Calculated properties

When ScF3 (Pm-3m) is measured, the formation enthalpy is -1629.2 kJ/mol (298 K). We ran r²SCAN on ScF3 (space group P3_121, no. 152) and found that its formation enthalpy is -4.12 eV/atom.
We ran r2SCAN+rVV10 on Be2AsBr (space group Pna21) and found that its formation enthalpy is -0.42 eV/atom.
When Nb2NiO6 (space group P-1, no. 2) is calculated with r2SCAN+U, the formation enthalpy is -2.57 eV/atom.
We ran r2SCAN+rVV10 on Ti2PdS6 (space group P-1, no. 2) and found that its formation enthalpy is -1.00 eV/atom.
We ran r²SCAN on Rb4ThO4 (space group C2/m) and found that its formation enthalpy is -2.17 eV/atom.
We ran r2SCAN+U on Ba5SrLa2Fe4O15 (space group Cc) and found that its formation enthalpy is -2.75 eV/atom.
We ran r2SCAN+rVV10 on SnInBiGeTe6 (space group P-3, no. 147) and found that its formation enthalpy is -0.23 eV/atom.
We ran r²SCAN on La2BC (space group C2/m) and found that its formation enthalpy is -0.41 eV/atom.
We ran r²SCAN on SnZrBaO5 (space group Cm, no. 8) and found that its formation enthalpy is -2.84 eV/atom.
We ran HSE06+D3 on SiTe (space group Cmc2_1, no. 36) and found that its formation enthalpy is -0.02 eV/atom.
When GaAg3Mg6 (space group P2_1/m, no. 11) is calculated with r²SCAN, the formation enthalpy is -0.15 eV/atom.
We ran r²SCAN on CoFeP2 (space group P2_1/m, no. 11) and found that its formation enthalpy is -0.47 eV/atom.
When RuHf6As2 (space group P-62m, no. 189) is calculated with r²SCAN, the formation enthalpy is -0.73 eV/atom.
When ZnSrSbF (space group P4/nmm, no. 129) is calculated with r²SCAN, the formation enthalpy is -1.98 eV/atom.
When IrCs4O4 (space group I4/m, no. 87) is calculated with r2SCAN+rVV10, the formation enthalpy is -1.39 eV/atom.
We ran r²SCAN on La4Mg3Rh2 (space group P2/m) and found that its formation enthalpy is -0.45 eV/atom.
We ran r²SCAN on Ga5MnFe4 (space group P4/mmm, no. 123) (remark: doubtful: it includes the strain energy of another functional's geometry) and found that its formation enthalpy is 0.08 eV/atom.
When Mg5SSeTe3 (space group R3m, no. 160) is calculated with LDA (remark: doubtful: it includes the strain energy of another functional's geometry), the formation enthalpy is -1.00 eV/atom.
When Au4FeV (space group Cmmm, no. 65) is calculated with r²SCAN (remark: doubtful), the formation enthalpy is -0.01 eV/atom.
We ran RPA@r2SCAN on NiRuW2 (space group P4/mmm, no. 123) and found that its formation enthalpy is 0.05 eV/atom.
We ran r²SCAN on Zn11AuBa (space group C2/m, no. 12) and found that its formation enthalpy is -0.15 eV/atom.
We ran r2SCAN+U on a random alloy of Ni0.25Co0.75Ta2O6 (space group P4_2/mnm, no. 136) and found that its formation enthalpy is -2.81 eV/atom.
When Sn2Sc6O (space group Fm-3m, no. 225) is calculated with LAK, the formation enthalpy is -0.99 eV/atom.
When Cs2AgAuCl6 (space group I4/mmm) is calculated with r2SCAN+rVV10, the formation enthalpy is -1.38 eV/atom.
We ran r2SCANh on HgMg4S5 (space group R3m, no. 160) and found that its formation enthalpy is -1.38 eV/atom.
We ran r²SCAN on TaCu3Se3Te (space group R3m, no. 160) and found that its formation enthalpy is -0.53 eV/atom.
As measured, PrNi (Cmcm) has a formation enthalpy of -56.2 kJ/mol (by direct synthesis calorimetry). When PrNi (space group Cmcm) is calculated with LAK, the formation enthalpy is -0.14 eV/atom.
We ran r²SCAN on Ba2LaAg2 (space group Pmma) and found that its formation enthalpy is -0.20 eV/atom.
We ran r²SCAN on In3NiCo2 (space group I4/mmm, no. 139) (I4/mmm-ordered, unlike-pair fraction 67%) (remark: doubtful: it includes the strain energy of another functional's geometry) and found that its formation enthalpy is 0.06 eV/atom.
We ran GGA-PBEsol on CuCoSi (space group P-62m) and found that its formation enthalpy is -0.34 eV/atom.
When C15 Co2Gd is calculated with r²SCAN, the formation enthalpy is -0.08 eV/atom.
We ran HSE06+D3 on Tl6Se2S (space group P31m, no. 157) and found that its formation enthalpy is -0.35 eV/atom.